Simulation summary

| Compound | Space group | System | experiment | Functional | Remark | Calculated lowest direct bandgap [eV] |
|---|---|---|---|---|---|---|
| rock-salt KCl | Fm-3m | at 2 GPa | KCl (rock-salt, Fm-3m) at ambient pressure: band gap = 8.5 eV (approximate) | PBE0@PBE | - | 7.662 |
| Mg2Si | Fm-3m | +1.5% uniaxial strain along [001] | unstrained Mg2Si (Fm-3m): smallest direct gap = 2.17 eV (roughly, at 77 K, by reflectivity) | r²SCAN+rVV10 | - | 2.388 |
| ordered Ge0.5Si0.5O2(1 0 0) surface | Pmn2_1 | t_film = 8.4 Å | - | DFT (PBE) | - | 0.945 |
| chalcopyrite GaP0.5As0.5 | - | - | GaP0.5As0.5 (alloy, F-43m): smallest direct gap = 2.04 eV (polycrystal, 1e+17 carriers per cm³, 300 K, electroreflectance) | DFT-LDA | - | 1.183 |
| ScGa3Al2N6 | Cm | - | - | DFT (PBE) | - | 2.660 |
| Mg3Sb2 | P-3m1 | pressurized to 3 GPa | - | revPBE | doubtful: the gap is so narrow that the bands may be crossed or inverted | 1.184 |
| BaSrHfTiO6 | F-43m | -2.4% biaxial strain in the (001) plane | - | r2SCAN meta-GGA | - | 2.933 |
| AlSb | F-43m | +2.25% uniaxial strain along [111], other dimensions held | unstrained AlSb (zincblende, F-43m): smallest direct gap = 2.3 eV (295 K, critical point E0, electroreflectance) | HSE06@PBE | - | 1.972 |
| Li3Cu5O4 | C2 | in the In3Cu5O4 lattice | - | HSE06 hybrid DFT | doubtful: a control may not isolate what it is meant to, or may not be quite as described | 2.792 |
| zinc-blende AlN | - | - | AlN (F-43m): smallest direct gap = 5.93 eV (film, spectroscopic ellipsometry) | GW (G0W0 from PBE) | - | 5.762 |
| HfNiSn half-Heusler | - | (001) in-plane biaxial strain of +3.6% | - | revPBE | - | 1.007 |
| YGaN2 | P3m1 | - | - | r2SCAN meta-GGA | - | 1.529 |
| NaI | Fm-3m | - | band gap = 5.9 eV (300 K, Tl-activated scintillator) | PW91 | - | 3.841 |
| alpha-SnSe | Pnma | sheet, 4 layers | bulk SnSe (orthorhombic layered Pmcn, Pnma): smallest direct gap = 1.05 eV (300 K, polarised white-light reflection/transmission) | rev-vdW-DF2 | - | 0.919 |
| rock-salt KBr | Fm-3m | at 1.5 GPa | KBr (NaCl structure, Fm-3m) at ambient pressure: band gap = 7.5 eV (approximate value) | GW (G0W0 from LDA) | - | 7.192 |
| wurtzite MgO | P6_3mc | in the ZnO lattice | unstrained MgO (rock-salt, Fm-3m): band gap = 7.8 eV (approximate) | DFT (PBE) | - | 3.734 |
| ordered AlAs0.5Sb0.5 | P-4m2 | - | - | HSE06 hybrid DFT | - | 1.418 |
| Cs2NaLaCl6 | Fm-3m | on the lattice of Cs2NaInCl6 | - | rVV10 | - | 5.196 |
| ordered Sc0.5In0.5N | P4/mmm | - | - | r2SCAN meta-GGA | - | 1.314 |
| LiPN2 | I-42d | +2% uniaxial strain along [100] | - | DFT (PBE) | - | 4.714 |
| ordered Sc0.6In0.4N | I4/mmm | - | - | HSE06+D3(BJ)-ATM | - | 1.447 |
| zinc-blende InP | F-43m | -2.4% axial strain in the [111] direction | unstrained InP (F-43m): band gap = 1.34 eV (298 K) | HSE03 | - | 1.205 |
| GaB2N2P | I-4m2 | biaxially strained by +3.6% in the (001) plane, cell otherwise fixed | - | HSE03 | - | 1.708 |
| ordered InGa0.5Al0.5O3 | R3 | (0001) in-plane biaxial strain of +0.8% | - | DFT (PBE) | - | 2.001 |